Calculated properties

Formula, Symmetry, Case, Theory, Remark, Result, experimental value
In₂TeSe₂, No. 109, -, r2SCAN and r2SCAN+rVV10, -, electronic permittivity 5.95; ionic permittivity 2.83; refractive index 2.44; birefringence 0.081; reflectance below the gap 0.175; electronic polarisability 25.2 Å³ per formula unit, -
Cu₃SiO₄, No. 121, -, r2SCAN+U+rVV10, -, largest atomic moment 0.55 μB; magnetisation 0.00 T; lead of parallel spins over the best other order -4 meV per magnetic atom, -
Rh₂BaSi₂, No. 139, -, r2SCAN meta-GGA, -, permittivity at 633 nm (ε1) -1.5; permittivity at 633 nm (ε2) 13, -
Nb2V3Fe, R-3m, -3% biaxial strain in the (0001) plane, MS1, -, volume 14.1 Å³ per atom, -
Ta₂Zr₂SiGe, No. 74, "biaxially strained by +2% in the (001) plane, cell otherwise fixed", DFT (PBEsol), without LO-TO splitting, top optical phonon 334 cm⁻¹, -
zincochromite (zinc chromite), -, -, SCAN, -, energy of formation -2.34 eV per atom, "formation enthalpy = -1548.1 kJ/mol, or -2.2921 eV/atom (298 K)"
Au₂BaO₄, No. 88, -, r2SCAN meta-GGA, -, static permittivity 10.1, -
Ba4RhSbO8, Cmmm, Sb vacancy, HSE06 hybrid DFT, further charges may be stable, transition level above valence band (-1/-4) 1.60 eV; transition level below conduction band (-1/-4) 0.25 eV, -
Hg₃CdTe₄, No. 160, P = 0.5 GPa, DFT-LDA, -, volume 33.5 Å³ per atom, -
Ba2Hg3Sn, Cm, -, r2SCAN meta-GGA, -, nearest neighbours (Hg–Hg) 2.96 Å; nearest neighbours (Hg–Sn) 2.99 Å; nearest neighbours (Ba–Hg) 3.52 Å, -
Cu₃AsS₄, No. 121, -, r2SCAN meta-GGA, -, volume 18.1 Å³ per atom, Cu3AsS4 (Pmn21): volume = 18.27 Å³/atom (diffraction)
hexagonal Co(101̄0)/cubic BaSe(100) interface, -, -, r2SCAN+rVV10, -, shortest distance across 2.52 Å; interface dipole 2.23 eV, -
Ni₁₆Mn₆P₇, No. 225, -, r2SCAN meta-GGA, -, bulk modulus 196 GPa, -
CsBaF3, C2/c, -, r2SCAN meta-GGA, -, mean Bader charge (Cs) 0.91 e; mean Bader charge (Ba) 1.70 e; mean Bader charge (F) -0.87 e, -
Ti6CrCo5, Cmmm, -, r2SCAN meta-GGA, -, elastic constant (C11) 273 GPa; elastic constant (C12) 112 GPa; elastic constant (C13) 94.3 GPa; elastic constant (C22) 276 GPa; elastic constant (C23) 94.3 GPa; elastic constant (C33) 297 GPa, -
LaLi4In, Cmmm, -, HSE06 hybrid DFT, -, density of states within about 0.2 eV of the Fermi level 0.485 states/eV per atom; shear modulus (Hill average) 16.73 GPa; Young's modulus (Hill average) 41.92 GPa; Poisson's ratio (Hill average) 0.253; longitudinal speed of sound in a polycrystal 3.831 km/s; transverse speed of sound in a polycrystal 2.202 km/s, -
AgY₅, No. 123, -, r2SCAN meta-GGA, -, states at the Fermi level per eV per atom of its element (Y 4d) 0.93; states at the Fermi level per eV per atom of its element (Ag 4d) 0.053, -
GaNbO₄/4H-SiC interface, -, -, r2SCAN with hybrid band edges, a learned potential made the glass, hole barrier 2.409 eV, -
PbNb₂Ti, No. 131, -, DFT (PBEsol), -, net moment 0.00 μB per atom, -
AuFeO₃, No. 12, -, r2SCAN+U shifted to the HSE06 gap, -, calculated onset above band gap 0.51 eV; onset of direct absorption at 10 per μm 2.90 eV; direct absorption at 589 nm 0.12 per μm; efficiency of an ideal solar cell 0.5 μm thick by direct absorption 12.5 %, -
ZnMgS₂, No. 160, -, r2SCAN meta-GGA, -, energy of formation -1.29 eV per atom, -
W₅Ta₂, No. 166, -, HSE06 hybrid DFT, -, lowest optical phonon at the zone centre (negative if imaginary) 138.8 cm⁻¹, -
Al₄Au₃AgBa₂, No. 115, -, r2SCAN meta-GGA, -, interband ε2 (0.5 eV) 90; interband ε2 (0.75 eV) 48; interband ε2 (1 eV) 34; interband ε2 (1.25 eV) 29; interband ε2 (1.5 eV) 24; interband ε2 (2 eV) 16, -
BaPd4B, Pnma, "(001) surface, 17.9 Å film", DFT (PBEsol), -, density of states within about 0.2 eV of the Fermi level 0.288 states/eV per atom, -